Li2TiSiO5 (space group P-1, no. 2) / r²SCAN+U / calculated density 2.96 g/cm3 / signed distance to the hull of all other phases (positive above) 31 meV atom⁻¹
lutetium rhodium boride (LuRh3B2) (space group P6/mmm, no. 191) / DFT-r2SCAN / calculated density 10.88 g/cm3 / signed distance to the hull of all other phases (positive above) 2 meV atom⁻¹ / cohesive energy E_c 6.27 eV/atom / density of states at the Fermi energy 0.35 per eV per atom
intermetallic La5Ir2 (space group C2/c, no. 15) / DFT-PBE / calculated density 8.34 g/cm3 / signed distance to the hull of all other phases (positive above) -1 meV atom⁻¹ / cohesive energy E_c 5.66 eV/atom / density of states at the Fermi energy 1.16 per eV per atom
rhodium arsenide (Rh2As) (space group Pnma, no. 62) / DFT-r2SCAN / calculated density 10.83 g/cm3 / signed distance to the hull of all other phases (positive above) 109 meV atom⁻¹ / cohesive energy E_c 5.00 eV/atom / density of states at the Fermi energy 0.67 per eV per atom
LuScNi2B8 (space group Amm2) / DFT-PBEsol / calculated density 6.66 g/cm3 / density of states at the Fermi energy 0.32 per eV per atom
yttrium cobalt boride (YCo4B4) (space group P42/nmc, no. 137) / DFT-r2SCAN / calculated density 7.06 g/cm3
LuPd2Sn (space group Fm-3m) / DFT-PBEsol / calculated density 11.59 g/cm3 / mean nearest-neighbour distance 2.868 Å / cell parameter a 6.622 Å / ⟨d_NN⟩ (Lu site, 8-fold coordination) 2.868 Å [experiment: a = 6.645 Å (diffraction)]
Rb2Au3GeAs (space group R3m, no. 160) / r²SCAN+rVV10 / calculated density 7.46 g/cm3 / signed distance to the hull of all other phases (positive above) 86 meV atom⁻¹ / cohesive energy E_c 3.19 eV/atom / density of states at the Fermi energy 0.07 per eV per atom